At the PBEsol level, hexagonal ZnS (under uniaxial strain of +1% in the [0001] direction) shows a volume of 19.3 Å³ per atom. In the lab, unstrained ZnS (P63mc) shows a volume of 19.81 Å³/atom (diffraction).